Crystal; Symmetry; System; Method; Remark; Result; measured
CaBi2Se4; Pnma; temperature: 300; Boltzmann equation in r²SCAN; -; "mean lattice thermal conductivity in r2SCAN at 300 K 0.65 W/(m K); lattice thermal conductivity in its worst direction at 300 K by the Boltzmann equation in r2SCAN 0.51 W/(m K); ratio of the best direction's lattice thermal conductivity to the worst's at 300 K by the Boltzmann equation in r2SCAN 1.78; mean width of the phonons, as a share of their frequency, at 300 K by the Boltzmann equation in r2SCAN 6.84 %; share of the lattice thermal conductivity that is tunnelling between modes at 300 K by the Boltzmann equation in r2SCAN 42.05 %"; -
F-43m InP(110) on Fd-3m Ge(110); -; -; HSE06; this method missed its lab check; conduction offset (film less substrate) -0.18 eV; the interface of Ge with InP: conduction band offset 0.04 eV (in size, (110) face, amorphous Ge overlayer, photoemission)
BiPS4; Ibca, orthorhombic; -; r²SCAN shifted to the HSE06 gap + SOC; -; "refractive index at 589 nm (along a) 3.47; refractive index at 589 nm (along b) 3.53; refractive index at 589 nm (along c) 3.33"; -
orthorhombic AgCu2PS4(010)/orthorhombic SrV2O6(100) stack; -; -; r²SCAN+rVV10 with HSE06 band edges; -; "valence offset (film less substrate) 3.02 eV; conduction offset (film less substrate) 1.31 eV"; -
Bi4Se2S; R-3m; -; vdW-DF3-opt2; -; "density 8.19 g/cm³; energy above competing phases 7 meV/atom; states at Fermi level 0.10 per eV per atom"; density 8.28 g/cm³ (laitakarite)
Ba3Sc2Bi4; C2/m, monoclinic; -; r²SCAN+rVV10; -; "electron mass (at 4° from c) 1.8 m_e; electron mass (along b) 2.1 m_e; electron mass (at 4° from the normal to the bc plane) 5.8 m_e"; -
PuSeBr; Pmmn, orthorhombic; -; r²SCAN+rVV10; -; "computed least direct gap 0.75 eV; computed band gap with spin-orbit coupling 0.65 eV"; -
Co21Ga2B6; Fm-3m, cubic; -; PBEsol+DMFT at 600 K with a fixed double counting; -; "magnetic ions' share of the states at the poorer edge of the gap by DMFT, taken as 0 if there is no gap or a wide band sets it 0.00 %; mean lasting moment of the Co atoms by DMFT 0.42 μB"; -
Bi3InO; Pm-3m, cubic; -; MACE-MPA-0 (machine-learned potential); -; lowest optical phonon at the zone centre (negative if imaginary) -32.64 cm⁻¹; -
HgVO3; P-1, triclinic; 300 K; r²SCAN+rVV10; -; "median speed (heat carriers along the best direction) 1.7 km/s; median lifetime (heat carriers along the best direction) 1.3 ps"; -
TmY7Ac8O24; P1; -; r²SCAN; -; volume 16.2 Å³/atom; -
TlGdS2; R-3m, rhombohedral; -; r²SCAN+rVV10; -; "energy above hull 0.0 meV/atom; cohesive energy 4.89 eV/atom; density 6.72 g/cm³; formation energy with spin-orbit coupling -1.654 eV/atom"; -
CaSb2O4; C2/m; sheet, 1 layer; PET-OMAD-S+D3(BJ) (machine-learned potential); -; cleavage energy 0.57 J/m2; -
La5Ni6In11; Cmmm, orthorhombic; (100) facet, terminated by In over 2 La; r²SCAN; -; outer atoms move out from slab middle (In) -0.26 Å; -
Hf6PdGa2; P-62m; (10-10) surface, 20.2 Å film; GGA-PBEsol; -; surface energy 2.12 J/m2; -
Fe2Co3Zn; Cmmm, orthorhombic; -; r²SCAN; -; "plasma frequency 6.06 eV; rms Fermi velocity 6.25 ×10⁵ m/s; resistivity times mean free path 12.2 ×10⁻¹⁶ Ω m²; lowest plasma frequency 5.95 eV; highest plasma frequency 6.20 eV; resistivity times mean free path along best axis 11.4 ×10⁻¹⁶ Ω m²"; -
Ti2TaPt3; Imma, orthorhombic; -; r²SCAN; -; "resistivity times mean free path along worst axis 13.3 ×10⁻¹⁶ Ω m²; spin polarisation of current 9 %"; -
YNi4B; P6/mmm, hexagonal; -; GGA-PBEsol; -; density of states within about 0.4 eV of the Fermi level 0.584 states/eV per atom; -
KMnCl3; Pnma, orthorhombic; -; r²SCAN+U; -; Curie Weiss temperature 10 K; KMnCl3 (tetragonal): Curie-Weiss temperature -122 K
CaZn2CoTe4; Cm, monoclinic; -; r²SCAN; -; net moment 0.00 μB/atom; -
Zr2Ni5Ir; Pbam, orthorhombic; -; r²SCAN; -; states at the Fermi level 0.50 per eV per atom; -
LaPd3Al2; Cmcm, orthorhombic; -; r²SCAN; -; "mean Bader basin volume (La) 22.6 Å³; mean Bader basin volume (Pd) 24.8 Å³; mean Bader basin volume (Al) 8.1 Å³"; -
LaPdBi; P63/mmc, hexagonal; -; r²SCAN+rVV10; -; "permittivity at 633 nm (ε1) 4.5; permittivity at 633 nm (ε2) 21"; -
Ca3SiO; Imma; +1% biaxial strain in the (001) plane; HSE06; -; volume 21.1 Å³/atom; unstrained Ca3SiO (Pnma): volume 20.98 Å³/atom (diffraction)
La3Pt3Si7; Amm2, orthorhombic; -; r²SCAN; -; resistivity times mean free path along worst axis 63.4 ×10⁻¹⁶ Ω m²; -
BaAg2Ga2; I4/mmm, tetragonal; -; GGA-PBEsol; -; lowest optical phonon at the zone centre (negative if imaginary) 29.12 cm⁻¹; -
Li3PSe4; P-43m, cubic; -; HSE06+BSE; -; binding energy of the lowest direct exciton 1.353 eV; -
TlCuCdS2; P2/c; -; HSE06; -; computed band gap 2.00 eV; -
Sr2ZnS3; Pnma, orthorhombic; -; r²SCAN+rVV10; -; "lattice thermal conductivity along a at 300 K by the Boltzmann equation in r2SCAN 2.01 W/(m K); lattice thermal conductivity along b at 300 K by the Boltzmann equation in r2SCAN 3.58 W/(m K); lattice thermal conductivity along c at 300 K by the Boltzmann equation in r2SCAN 1.71 W/(m K); free path beyond which half of the heat is carried at 300 K by the Boltzmann equation in r2SCAN 22.5 nm; mean lattice thermal conductivity with one isotope of each element at 300 K by the Boltzmann equation in r2SCAN 2.46 W/(m K); share of the heat-carrying phonons' scattering that is by four-phonon collisions at 300 K by the Boltzmann equation in r2SCAN 6.5 %"; -
ordered SnSe0.5S0.5; R3m, rhombohedral; -; r²SCAN+rVV10; -; computed band gap 0.00 eV; -
BiInO3; Pna21, orthorhombic; (010) facet, terminated by O over O and O; r²SCAN; -; surface energy 0.99 J/m2; -
amorphous Zn65Sn35 oxide; -; -; r²SCAN+rVV10; a learned potential made the glass; "Cahill-Pohl minimum thermal conductivity at 300 K 0.96 W/(m K); Cahill-Pohl minimum thermal conductivity at high temperature 1.1 W/(m K); longitudinal speed of sound 5.21 km/s; transverse speed of sound 2.57 km/s"; -